Simulation summary

compound & space group & case & functional & remark & result & lab value \\
\hline
Ba(O2)2 & C2/c & - & r²SCAN+rVV10 & - & magnetic moment 0.40 μ_B/atom & - \\
Sc4Ge2C & I4/mmm & (001) slab & r2SCAN & on (001), N next to Sc, H to Ge and Sc & energy barrier for dissociating gaseous NH3 on the surface (r²SCAN) 0.05 eV; kinetic barrier to dissociation of surface-bound NH3 with the r2SCAN meta-GGA 1.13 eV; transition-state (TS) energy for NH3 splitting at the r2SCAN level 0.05 eV & - \\
Cu3(TeO3)2F2 & C2/m & - & r²SCAN+U+rVV10 & - & distance to the convex hull 75 meV/atom; mass per unit volume 5.19 g/cm3; SOC-corrected formation energy -1.148 eV/atom & - \\
olivine Mn2GeS4 & - & - & r2SCAN & - & average volume per atom 20.2 Å³/atom & volume = 20.55 Å³/atom (diffraction) \\
hexagonal Ni3Sn & - & bismuth incorporated on the tin sublattice, 1 in every 6 substituted & vdW-DF3-opt1 & doubtful: the average over energy may be far from the value at the Fermi level itself, and can even change the other way & D(E) averaged from about 0.4 eV below to about 0.4 eV above E_F 0.824 states/eV per atom & - \\
V4GaC2 & Cmcm & (130) surface & r2SCAN & on (130), with the saddle 0.42 eV below the gas & energy barrier for dissociating gaseous H2O on the surface (r²SCAN) 0.00 eV & - \\
BaMgIn3 & I-4m2 & - & r2SCAN & metallic, and in good metals electrons carry most of the heat & electronic thermal conductivity κ_e at 300 K estimated using the Wiedemann-Franz law 25 W/(m·K); B/G 1.43; longitudinal sound velocity v_L 3.67 km s⁻¹; sound velocity v_T (shear mode) 2.21 km s⁻¹; mean sound velocity v_m 2.44 km s⁻¹; Debye temperature (Θ_D) 235 K; minimum lattice thermal conductivity κ_min 0.47 W/(m·K) & - \\
Tl2TiCl5F & I4mm & - & HSE06 & - & calculated E_gap 2.77 eV & - \\
Li3CeY2Te6 & C2/m & - & r²SCAN+rVV10 & - & mean atoms-in-molecules (AIM) basin volume for Li 4.3 Å³; mean atoms-in-molecules (AIM) basin volume for Ce 22.2 Å³; mean atoms-in-molecules (AIM) basin volume for Y 16.4 Å³; mean atoms-in-molecules (AIM) basin volume for Te 47.1 Å³ & - \\
Cu2O & Pn-3m & Zn on Cu's site next to interstitial H & HSE06 & - & binding energy E_b (Zn_Cu⁺ + H_i⁺ → (Zn_Cu-H_i)²⁺, positive means attraction) -0.33 eV; binding energy E_b (Zn_Cu⁺ + H_i⁰ → (Zn_Cu-H_i)⁺, positive means attraction) 0.24 eV; binding energy E_b (Zn_Cu⁰ + H_i⁰ → (Zn_Cu-H_i)⁰, positive means attraction) 1.06 eV & - \\
CaPaNi2P2 & P-3m1 & - & r2SCAN & - & main component V_zz of the EFG tensor at Ca -0.99 ×10²¹ V/m²; (V_xx − V_yy)/V_zz at the Ca site 0.00; unsigned quadrupole coupling constant (QCC) of Ca 0.977 MHz; highest NQR transition frequency for Ca 0.209 MHz; main component V_zz of the EFG tensor at Ni 6.12 ×10²¹ V/m²; (V_xx − V_yy)/V_zz at the Ni site 0.00 & - \\
Sb8Te9 & R-3m & - & Boltzmann equation in r²SCAN+D4 & - & relative coherence contribution to the lattice thermal conductivity at 300 K (BTE, r2SCAN) 20.00 %; mean phonon Γ/ω (r2SCAN+vdW, 300 K) 3.5 % & - \\